formula	unit cell volume (measured) [Å³]
MnV2O4 (spinel, Fd-3m, 56 atoms per cell)	618.3
AuIn2 (CaF2 type, Fm-3m, 12 atoms per cell)	277
NaVO2 (R-3m, hexagonal axes, Z = 3, powder, 100 K, diffraction)	125.1
Mg3Cr2Si3O12 (garnet, cubic, Ia-3d, 160 atoms per cell, powder, X-ray diffraction)	1559
CeOBr (P4/nmm, 6 atoms per cell)	128.2
Mg3V2O8 (Cmce, Z = 4, powder XRD)	576.3
CrHg3S2O4 (P21/c, Z = 4, diffraction)	730.6
MgCO3 (magnesite, R-3c, hexagonal axes, Z = 6)	279.1
Mn3O4 (hausmannite, I41/amd, Z = 4)	314.4
Na3Mg(CO3)2Cl (northupite, Fd-3, Z = 16)	2732
FeSe (tetragonal P4/nmm, P4/nmm, Z = 2, polycrystal, 70 K, neutron powder diffraction)	77.5
NbGaCo2 (Fm-3m, Z = 4, diffraction)	210.6
BaY2CuO5 (Pnma, Z = 4, 293 K, diffraction)	491.2
Li2ZrF6 (P-31m, 9 atoms per cell, diffraction)	100.1
Ba2PuPaO6 (Fm-3m, Z = 4, X-ray powder camera)	669.5
KAgO (I4/mmm, 24 atoms per cell)	537.6
TmTl (Pm-3m, Z = 1, diffraction)	56.09
GdFeSb3 (Pbcm, 40 atoms per cell, 298 K, diffraction)	922.9
HfGeTe (tetragonal, P4/nmm, Z = 2)	127.3
Fe3C (Pnma, 16 atoms per cell, 100 K, diffraction)	154.7
CsKMo3O10 (P-1, 30 atoms per cell, 293 K, diffraction)	486.6
LiAlSi4O10 (P2/c, 32 atoms per cell, diffraction)	424
La5Sn3I (P63/mcm, Z = 2)	566.2
FeV2O4 (Fd-3m, Z = 8, 300 K, X-ray powder diffraction)	603.7
Dy2O3 (cubic C-type (bixbyite), Ia-3, 80 atoms per cell)	1214
Ca2SiO4 (α_HP, I4/mmm, 14 atoms per cell)	148.1
LiSbS2 (R-3, hexagonal axes, Z = 18, experimental cell quoted from the ICSD)	1541
H14PdC4N2Cl4 (P21/c, Z = 2, 293 K, diffraction)	529.4
LaNi9In2 (YNi9In2 type, P4/mbm, 24 atoms per cell)	339.1
H5C2Cl3O (Pca21, Z = 4, 185 K, diffraction)	652.8
AlH5C5Br3N (P21/c, 60 atoms per cell, 123 K, diffraction)	984.7
Ni2W3N (P4132, 24 atoms per cell, powder X-ray diffraction)	295.8